Computed values

DFT-r2SCAN gives MgIr4Zn8 (space group I4/mmm) a plasma energy of 6.42 eV, a root-mean-square Fermi velocity of 9.22 ×10⁵ m/s, a ρ0 × λ of 11.3 ×10⁻¹⁶ Ω m², a minimum plasma frequency of 5.09 eV, a largest intraband plasma frequency of 6.99 eV and a ρλ along the most favorable axis of 9.79 ×10⁻¹⁶ Ω m². DFT-HSE06 gives AgZn2 (space group P-3m1) a lowest zone-center optical phonon frequency (negative if imaginary) of 71.78 1/cm. DFT-r2SCAN gives SmPd2Ge (space group Pnma) a Pd-site Vzz of -6.37 ×10²¹ V/m², an EFG asymmetry parameter η at the Pd site of 0.60, a Pd quadrupolar coupling constant CQ (absolute value) of 102 MHz, a highest-frequency Pd NQR line of 28.7 MHz, a Ge-site Vzz of 5.06 ×10²¹ V/m² and an EFG asymmetry parameter η at the Ge site of 0.88. DFT-r2SCAN gives YNi4Ga (space group Cmmm) a calculated density of 7.903 g/cc, an average nearest-neighbor distance of 2.493 Å, a length of lattice vector a of 4.953 Å, a lattice constant b of 8.399 Å, a unit-cell edge length c of 3.974 Å and a mean distance between the gallium site and the 8 closest atoms of 2.441 Å. DFT-r2SCAN gives Sr2Pd2In (space group Fdd2) a mean atomic volume of 26 Å³/atom. Experiment gives Sr2Pd2In (C2/c) a volume of 25.54 Å³/atom (diffraction). DFT-r2SCAN predicts that Nd2Ti2O5S2 (space group I4/mmm) (300 K) has a phonon frequency at 50% of cumulative κ_lat (grain size 100 nm) of 103 1/cm and a phonon frequency at 90% of cumulative κ_lat (grain size 100 nm) of 346 1/cm. DFT-r2SCAN predicts that Ti2Mn5FeB2 (space group P4/mbm) has a magnetic moment at the Ti site of -0.90 μB, a magnetic moment at the Fe site of 2.56 μB and a magnetic moment at the B site of -0.19 μB. DFT-r2SCAN predicts that Mg2Au4Al3 (space group Cmce) has a L* (CIELAB colour) of 83, a CIE a* of 5, a b* (CIELAB color) of 3 and a chroma in the CIE L*a*b* colour space of 6. r2SCAN with HSE06 band edges predicts that La vacancy in RbLaW2O8 (space group C2/m) (remark: further charges may be stable) has a 300 K emission peak width (FWHM) for capture of a CBM electron by the -2 charge state of 0.73 eV. r2SCAN+rVV10 predicts that ZnBeTe2 (space group I-42d) has an E_f of -0.5 eV per atom. r2SCAN+rVV10 gives Te3SeO12 (space group R-3) a net magnetic moment μ of 0.0 μ_B/atom. DFT-HSE06 gives Ga4Al2N3P3 (space group C222) a calculated direct gap Eg,dir of 0.364 eV. r2SCAN+rVV10 shifted to the HSE06 gap predicts that Cs2TlGaCl6 (space group Fm-3m) has a direct absorption onset at α = 10 μm⁻¹ of 3.97 eV, an optical absorption coefficient for vertical transitions at a wavelength of 589 nm of 0.00 per μm and an ideal solar conversion efficiency of a 0.5 micron thick PV cell without phonon-assisted absorption of 0.0 %. DFT-HSE06 predicts that Co2FeF8 (space group Fmm2) has a calculated smallest direct band-gap energy Eg,dir of 2.02 eV. a thermal average over PBEsol's bands (fitted to HSE06's, with spin-orbit coupling) predicts that CdZn3S4 (space group P-43m) has a m*h,cond (HSE06 bands) of 1.012 mₑ. r2SCAN+U predicts that wolframite NiWO4 (300 K) has a 100 × F_cubic/F_harmonic at classical thermal displacements of 14, a percentage contribution of four-phonon processes to the scattering of heat-carrying phonons of 4 and a percent of lattice heat conduction due to interband phonon tunneling of 3.